formula & symmetry & system & experiment & functional & result \\
\hline
ScFeAl & Amm2 & - & - & GGA-PBE & largest local magnetic moment (spin contribution) 1.900 Bohr magnetons \\
LaY2B6C3 & R-3m & - & - & r²SCAN & Allen-Dynes logarithmic average frequency ωln calculated with the r2SCAN functional 45.1 meV; intrinsic London penetration depth calculated with r²SCAN 66 nm; ξ_clean (r²SCAN) 240 nm; superconducting gap variation over the Fermi surface (r2SCAN) 25 %; r2SCAN product λ⟨ω²⟩ of EPC constant and mean square phonon frequency 1855 meV² \\
BiScO4 & Cmmm & temperature: 300 & - & r²SCAN & κL along the highest-κ direction at room temperature (r2SCAN, BTE) 32.21 W m-1 K-1; lowest principal lattice thermal conductivity at room temperature from the phonon Boltzmann equation with r2SCAN force constants 15.42 W m-1 K-1; ratio of maximum to minimum directional lattice thermal conductivity at room temperature from the Boltzmann transport equation with the r2SCAN functional 2.09; isotopically pure average lattice thermal conductivity at room temperature (r2SCAN, BTE) 22.85 W m-1 K-1; mean relative phonon linewidth at room temperature (BTE, r2SCAN) 1.3 %; wave-like tunneling fraction of the lattice thermal conductivity at room temperature from the Boltzmann transport equation with r2SCAN 1 % \\
YNiSb & F-43m & 3 GPa & YNiSb (F-43m) at ambient pressure: volume = 20.96 Å³/atom (diffraction) & PET-MAD-S 1.6 (machine-learned potential) & mean atomic volume 20.5 Å³ per atom \\
AcTe2 & P4/nmm & - & - & LDA & net magnetic moment μ 0.00 μB/atom \\
LiCaMgGa & F-43m & - & - & GGA-PBEsol & net magnetic moment μ 0.00 μB/atom \\
NaFeO2 & P3_121 & - & NaFeO2 (R-3m): saturation moment per atom = 1.25 μB (in a saturating field, pulsed-field magnetization to 25 T); NaFeO2 (β, Pna21): ordered moment = 4.2 μB (for Fe, 290 K) & GGA-PBE & highest magnetic moment on any atom 3.16 Bohr magnetons; μ0M 0.00 T; energy of the lowest non-ferromagnetic order relative to the ferromagnetic state -681 meV per magnetic atom \\
MgNiO(OH)F & P3m1 & - & - & r²SCAN+U & highest magnetic moment on any atom 1.68 Bohr magnetons; μ0M 0.00 T \\
BaNiS2 & P4/nmm & - & - & GGA-PBE & theoretical band-gap energy 0.00 eV \\
SiC & P3m1 & 5 GPa & SiC (4H, P63mc) at ambient pressure: thermal conductivity = 5 W/(cm K); SiC (6H, P63mc) at ambient pressure: thermal conductivity = 273 W/(m K) (single crystal, along c, 300 K, semi-insulating); SiC (α, P63mc) at ambient pressure: thermal conductivity = 490 W/(m K) (in the basal plane) & GGA-PBEsol & minimum optical phonon frequency ω_min at the Γ point (imaginary modes negative) 163.3 cm^-1; average lattice thermal conductivity at room temperature 464.1 W m-1 K-1; basal-plane (⊥ c) lattice thermal conductivity at room temperature 499.0 W m-1 K-1; lattice thermal conductivity parallel to c (300 K) 394.2 W m-1 K-1; direction-averaged lattice contribution to the thermal conductivity at room temperature with every element isotopically pure 530.5 W m-1 K-1 \\
CdRhO3 & R-3 & double counting: following, kelvin: 600 & - & PBEsol+DMFT at 600 K, paramagnetic & energy gap from paramagnetic DMFT 0.0 eV; m*/m_band (DMFT) 1.5; electronic specific heat coefficient γ per formula unit from dynamical mean-field theory 12.5 mJ/(mol K²); largest long-lived local moment along one axis in paramagnetic DMFT 0.4 Bohr magnetons; largest single-axis instantaneous local moment from dynamical mean-field theory 1.36 Bohr magnetons \\
KEuO2 & R-3m & U: 5, valence: 3 & - & r²SCAN+U, with Eu³⁺ and U = 5 eV & position of the highest occupied 4f level (r2SCAN+U) -3.5 eV; position of the lowest unoccupied 4f level (r2SCAN+U) 2.3 eV \\
Ag/Pd(100) system at a growth temperature of 400 K and a deposition flux of 100 monolayers/s & - & - & - & VASP (PBE) & terrace diffusion barrier 0.474 eV; activation energy for step descent 0.469 eV; log10 of the island density in cm⁻² 12.75; relative exposed seed area (1 ML deposited) 16.3 %; fraction exchanged into the seed 0.0 % \\
Y2Ru2Al & Cmce & - & - & r²SCAN & mean atomic volume 20.0 Å³ per atom \\
ScPt2Si & Cmcm & (110) face & - & r²SCAN & surface formation energy 1.82 J/m2 \\
half-Heusler TiPtSn & - & - & - & GGA-PBE & rigidity modulus 56 GPa; E 148 GPa \\